First-principles data

gallium titanium oxide (Ga2Ti43O22) (P3m1, trigonal); r2SCAN; cell volume per atom: 12.3 Å³ per atom
yttrium molybdenum oxide (Y3MoO6) (R-3, rhombohedral), (21-31) face; r2SCAN; surface energy per unit area: 1.41 J m⁻²
strontium vanadium oxide (Sr2V2O7) (C2/m, monoclinic), Mo incorporated on the vanadium sublattice; DD-RSH-CAM; donor level (0/+1) above Ev: 4.89 eV; donor level (0/+1) below Ec: 2.17 eV
2H-GaSb; r²SCAN+rVV10 and r²SCAN; elastic stiffness C11: 107 GPa; elastic stiffness C12: 35.8 GPa; elastic stiffness C13: 22.7 GPa; elastic stiffness C33: 126 GPa; elastic stiffness C44: 27.9 GPa
intermetallic MnNiPdAl (F-43m, cubic); r²SCAN+SOC; Mn orbital moment for magnetization along the a axis: 0.009 Bohr magnetons; Ni orbital moment for magnetization along the a axis: 0.031 Bohr magnetons; Pd orbital moment for magnetization along the a axis: 0.013 Bohr magnetons
C16H19BrO3S (P-1, triclinic); r²SCAN+rVV10; sulfur electric field gradient (Vzz): -2.71 ×10²¹ V/m²; (Vxx − Vyy)/Vzz at the S site: 0.52; absolute value of the nuclear quadrupole coupling constant of sulfur: 4.55 MHz; highest NQR transition frequency for S: 2.38 MHz; bromine electric field gradient (Vzz): 73.4 ×10²¹ V/m²; (Vxx − Vyy)/Vzz at the Br site: 0.05
Ba2Ge5Si3O18 (P-6), holes; HSE06+SOC; Seebeck coefficient (1e+18 cm⁻³ doping, 300 K): 702 μV/K; Seebeck coefficient (1e+19 cm⁻³ doping, 300 K): 503 μV/K; Seebeck coefficient (1e+20 cm⁻³ doping, 300 K): 305 μV/K; Seebeck coefficient (1e+21 cm⁻³ doping, 300 K): 108 μV/K
Rb2CsKAg4S4 (C2/m, monoclinic), +1% equibiaxial strain in (100); CHGNet 0.3.0 (machine-learned potential); frequency of the lowest Γ-point optical mode (negative values denote imaginary frequencies): 29.57 1/cm
Ba2Sr2Mg4SiGe3 (I4mm, tetragonal); r2SCAN; calculated Eg: 0.00 eV
C12H34Gd2N2O26P4 (P-1, triclinic); r²SCAN+rVV10; Pugh's ductility index (B/G): 1.97; speed of sound (longitudinal): 4.70 km/s; sound velocity vT (shear mode): 2.58 km/s; average sound velocity: 2.88 km/s; TD: 409 K; κL,min: 1.2 W m-1 K-1
C15H18N2O (P-1, triclinic); r²SCAN+rVV10 shifted to the HSE06 gap; direct-transition absorption onset at α = 1 × 10⁴ cm⁻¹: 3.84 eV; calculated onset–gap separation (E_onset − E_gap): 0.05 eV; direct-transition absorption onset at α = 10 × 10⁴ cm⁻¹: 4.08 eV; α at 589 nm (direct transitions only): 0.00 per μm; maximum theoretical PV efficiency for a 0.5-micrometer-thick absorber (direct absorption only): 0.2 %
Y2Cu2GeSn (P-6m2); PBEsol; bulk modulus: 90 GPa
Ge3N4 (P63/m); r2SCAN; modulus of rigidity: 76 GPa; E-modulus: 190 GPa [measured: Ge3N4 (Fd-3m): shear modulus = 188 GPa (laser ultrasonics)]
c-Si, pair made of Ga on a lattice site and Ni at an interstitial site; HSE06; acceptor level (−1/0) above Ev: 0.64 eV; acceptor level (−1/0) below Ec: 0.51 eV
Hf2Ni2Sn (Cmmm); r2SCAN; colour parameter L*: 73; CIE 1976 a* coordinate: -1; b* value: -3; C*: 3
barium tungsten nitride (BaWN3) (P2, monoclinic); r2SCAN; CBM effective mass: 0.60 m₀
intermetallic Ti2MoIr (P4/mmm, tetragonal); r2SCAN; average Bader charge of Ti: 1.33 e; average Bader charge of Mo: -0.68 e; average Bader charge of Ir: -1.99 e
Hf2Zr2NbN5 (R-3m), on the lattice of Hf2Ti2NbN5; r²SCAN+SOC (remark: doubtful); density of states N(E) averaged over approximately EF ± 0.2 eV: 0.337 states/eV per atom
BaBiO(BO3) (C2/m); r2SCAN; upper limit of the phonon spectrum: 1355 1/cm; frequency of the uppermost LO branch as q → 0: 1355 1/cm; mean vibrational frequency: 399 1/cm; Debye temperature from the mean phonon frequency: 766 K; maximum phonon gap width Δω_max: 329 1/cm; zero-point energy correction: 74.3 meV/atom
lithium strontium ruthenium oxide (LiSr2RuO6) (I4/m, tetragonal), (100) face, film 10.9 angstroms in thickness; HSE06; max. atomic spin moment ms: 1.171 Bohr magnetons
hafnium zirconium carbide (Hf2Zr2C3) (C2/m, monoclinic); PBEsol+SOC; ωp: 3.6 eV; vF,rms: 0.46 ×10⁶ m/s; logarithmic average phonon frequency ω_log: 34 meV; root-mean-square phonon energy ħω_2 weighted by electron–phonon coupling: 47 meV; electron-phonon coupling constant λ times mean square phonon energy: 660 meV²; median phonon energy weighted by α²F(ω)/ω: 29 meV
thallium chromium uranium sulfide (Tl2CrU2S6) (C2/m, monoclinic); r²SCAN+rVV10; cell volume per atom: 26.3 Å³ per atom
CrTi4S8 (R-3m); r2SCAN; cell volume per atom: 18.6 Å³ per atom
Bi4(BO3)4(O2) (P-1, triclinic); r2SCAN; n-type DOS effective mass: 1.1 m₀; conduction-band effective DOS at room temperature: 2.9e+19 cm^-3; energy of the next same-spin conduction band above the lowest conduction band: 0.32 eV; ΔE from CBM to opposite-spin CBM: 2.93 eV; valence-band hole effective mass: 1.7 m₀; valence-band density-of-states effective mass: 2.2 m₀